Formula & Space group & System & expt. & Theory & Remark & Result \\
\hline
ordered Cs$_{0.5}$Rb$_{0.5}$Se$_{3}$ & P1, no. 1 & - & - & PET-OMat-S (machine-learned potential) & - & transverse acoustic velocity v$_{T}$ in polycrystalline form 1.018 km s⁻¹; Debye temperature (elastic) 101.1 K \\
Cd4Si3GeP4As4 & P1 & - & - & vdW-DF3-opt2 & - & theoretical electronic band gap 0.85 eV \\
TiRu3O8 & Immm & - & - & r2SCAN meta-GGA & - & per-axis rms displacement of Ti atoms from equilibrium at 0 K 0.043 Å; per-axis rms displacement of Ru atoms from equilibrium at 0 K 0.029 Å; per-axis rms displacement of O atoms from equilibrium at 0 K 0.052 Å \\
BaLaAuSeS$_{2}$ & Cmcm, no. 63 & vacant barium site (Vac$_\text{Ba}$), at the chemical potential limit most favorable to the defect & - & r²SCAN+rVV10 with HSE06 band edges & - & formation energy (E$_{F}$ = E$_{g}$/2) 0.46 eV \\
Ca$_{2}$Au$_{2}$Zn & Immm, no. 71 & - & - & r2SCAN meta-GGA & - & density of states at the Fermi level 0.40 per eV per atom \\
YNiRhGa$_{2}$ & I$\bar{4}$m2, no. 119 & - & - & r2SCAN meta-GGA & - & interband imaginary permittivity ε″ at 0.5 eV 50; interband imaginary permittivity ε″ at 0.75 eV 45; interband imaginary permittivity ε″ at 1 eV 34; interband imaginary permittivity ε″ at 1.25 eV 24; interband imaginary permittivity ε″ at 1.5 eV 20; interband imaginary permittivity ε″ at 2 eV 15 \\
Sc$_{2}$Ni$_{9}$Al & P4/mmm, no. 123 & - & - & r2SCAN meta-GGA & - & mean Sc Bader volume 9.2 Å^3; mean Ni Bader volume 13.3 Å^3; mean Al Bader volume 5.2 Å^3 \\
BaPtF & R$\bar{3}$m, no. 166 & p-type transport & - & HSE06 + spin-orbit coupling & - & maximum power factor divided by relaxation time at 300 K 50 ×10¹⁰ W/(m K² s); maximum power factor divided by relaxation time at 600 K 81 ×10¹⁰ W/(m K² s); maximum power factor divided by relaxation time at 900 K 95 ×10¹⁰ W/(m K² s) \\
Ca$_{2}$In$_{5}$Sn$_{5}$ & P$\bar{1}$, no. 2 & 119Sn Mössbauer resonance & - & r2SCAN meta-GGA & - & mean isomer shift δ with respect to CaSnO$_{3}$ or SnO$_{2}$ 2.45 mm/s \\
tetragonal BaSrTi$_{2}$O$_{6}$(100) [perovskite (110)] with a trigonal Ta$_{2}$C(01$\bar{1}$1) overlayer & - & - & - & r²SCAN+rVV10 & this method failed a lab check: work of separation & interface separation energy 1.95 J/m2 \\
Sr2AlNbO6 & Fm-3m & - & static permittivity 18.7 (polycrystal, 90 K, capacitance bridge) & r2SCAN meta-GGA & - & ε(0) 25.6 \\
C$_{4}$H$_{12}$N$_{6}$O$_{4}$S$_{2}$ & C2/c, no. 15 & - & - & r²SCAN+rVV10 & - & zz component of the S electric-field-gradient tensor in its principal axis system 16.7 ×10²¹ V/m²; EFG asymmetry parameter η at the S site 0.94; magnitude of the S quadrupole coupling constant 28.1 MHz; highest zero-field quadrupole resonance frequency of the S nuclei 16.0 MHz \\
MgAl$_{4}$O$_{7}$ & C2/c, no. 15 & p-type transport & - & r²SCAN + spin-orbit coupling & - & maximum power factor divided by relaxation time at 300 K 6.3 ×10¹⁰ W/(m K² s); maximum power factor divided by relaxation time at 600 K 9.3 ×10¹⁰ W/(m K² s); maximum power factor divided by relaxation time at 900 K 11 ×10¹⁰ W/(m K² s) \\
In$_{2}$Bi & Immm, no. 71 & - & - & r²SCAN+rVV10 & - & unscreened free-carrier plasma energy ħω_p 8.51 eV; minimum unscreened plasma energy over polarizations 6.67 eV; position of the lowest plasmon resonance 12.01 eV; −Re(ε)/Im(ε) at a wavelength of 633 nm 1.3; solar absorptance of an opaque sample 18 %; luminous transmittance T$_{lum}$ for a 10 nm thin film 18 % \\
orthorhombic perovskite LaGaO$_{3}$ & - & substitutional magnesium impurity at the lanthanum site (Mg$_\text{La}$) & - & DD-RSH-CAM & - & transition level (−/+) above E$_{v}$ 1.67 eV; transition level (−/+) below E$_{c}$ 4.80 eV \\
monoclinic ULi$_{2}$K$_{2}$Se$_{4}$ & #12 & - & - & r²SCAN+rVV10 & - & magnitude of the Li quadrupole coupling constant 0.028 MHz; highest zero-field quadrupole resonance frequency of the Li nuclei 0.014 MHz \\